First-principles data

At the DFT (PBEsol) level, Zr2NiS4 [Cm] shows a volume of 18.6 Å³/atom. At the EAM (force field) level, Fe3Cu2 [P-3m1] shows a volume of 14.0 Å³/atom. According to r2SCAN meta-GGA, TlBa2RuO6 [C2/m] has a volume of 14.5 Å³/atom. According to r2SCAN meta-GGA, TiMoN2 [Pmmn] has a volume of 9.7 Å³/atom. At the r2SCAN meta-GGA level, YbFe5P3 [Pnma] shows a volume of 13.2 Å³/atom. At the r²SCAN+rVV10 level, BaPuCl4 [C2/c] shows a volume of 28.6 Å³/atom. According to r2SCAN meta-GGA, Sc5Pd4Ge6 [Immm] has a volume of 17.5 Å³/atom. According to r²SCAN+rVV10, HgCdSeS [Cc] has a volume of 26.9 Å³/atom. According to HSE06 hybrid DFT, W3Ta3Al2 [Pmm2] has a volume of 16.2 Å³/atom. At the SevenNet-l3i5 (machine-learned potential) level, Fe3Co4Ge [P4/mmm] (at 8 gigapascals) shows a volume of 11.1 Å³/atom. According to r2SCAN meta-GGA, BaMgHgF6 [Imma] has a volume of 14.6 Å³/atom. As measured, NiSi (Pnma) has a volume of 12.10 Å³/atom (diffraction). At the r²SCAN+rVV10 level, orthorhombic NiSi [Pnma] shows a volume of 11.8 Å³/atom. At the r2SCAN meta-GGA level, NaLiTiS3 [P2_1/m] shows a volume of 18.4 Å³/atom. According to PBEsol+D3, CdHg2ZnTe4 [P-4m2] (under biaxial strain of -2% in the (110) plane) has a volume of 31.1 Å³/atom. According to r²SCAN+rVV10, natisite-type Li2TiSiO5 has a volume of 10.0 Å³/atom. According to r2SCAN meta-GGA, SrAg4In4 [I4/m] has a volume of 23.9 Å³/atom. At the r2SCAN meta-GGA level, Sr6Pt [Pnma] shows a volume of 49.5 Å³/atom. At the r2SCAN meta-GGA level, NaSrVS4 [P2_1/m] shows a volume of 24.1 Å³/atom. At the r2SCAN meta-GGA level, Zr4MgSiC2 [P-6m2] shows a volume of 17.7 Å³/atom. At the r²SCAN+U level, Ni13OsO14 [R-3] shows a volume of 9.3 Å³/atom. At the DFT (PBEsol) level, RbNbCl6 [C2/m] (remark: doubtful: it relaxed to a cell whose proportions differ from the given one's by over 8%) shows a volume of 28.1 Å³/atom. When CuGaO2 (Pna21) is measured, the volume is 11.90 Å³/atom (293 K, diffraction). According to r2SCAN meta-GGA, wurtzite-derived beta-CuGaO2 has a volume of 11.9 Å³/atom. At the r2SCAN meta-GGA level, FeCo2Rh2 [P4/m] shows a volume of 12.6 Å³/atom. According to r2SCAN meta-GGA, Ca2Ga2GeO7 [Cmm2] has a volume of 13.6 Å³/atom. According to r2SCAN meta-GGA, Ba3Zn2In3 [Cmcm] has a volume of 32.6 Å³/atom. At the r²SCAN+rVV10 level, CsNpSe3 [Pm-3m] shows a volume of 32.9 Å³/atom. At the rigid-ion Morse (force field) level, Sr2SnO4 [P4_2/ncm] (under uniaxial strain of -0.5% in the [001] direction) shows a volume of 15.0 Å³/atom. At the PET-OMat-S (machine-learned potential) level, HfTaRh2 [P-1] shows a volume of 17.1 Å³/atom. At the r2SCAN meta-GGA level, TiMn6Al6 [Imm2] shows a volume of 14.7 Å³/atom. At the r2SCAN meta-GGA level, Sr2Zn7F18 [P-1] shows a volume of 12.1 Å³/atom. Measurements on unstrained YNbO4 (C2/c) find a volume of 12.36 Å³/atom (diffraction). At the r2SCAN meta-GGA level, tetragonal YNbO4 [I41/a] (+2% biaxial strain in the (001) plane) shows a volume of 12.7 Å³/atom. At the r²SCAN+rVV10 level, Cu2ZnGaTe4 [I-42m] shows a volume of 26.5 Å³/atom.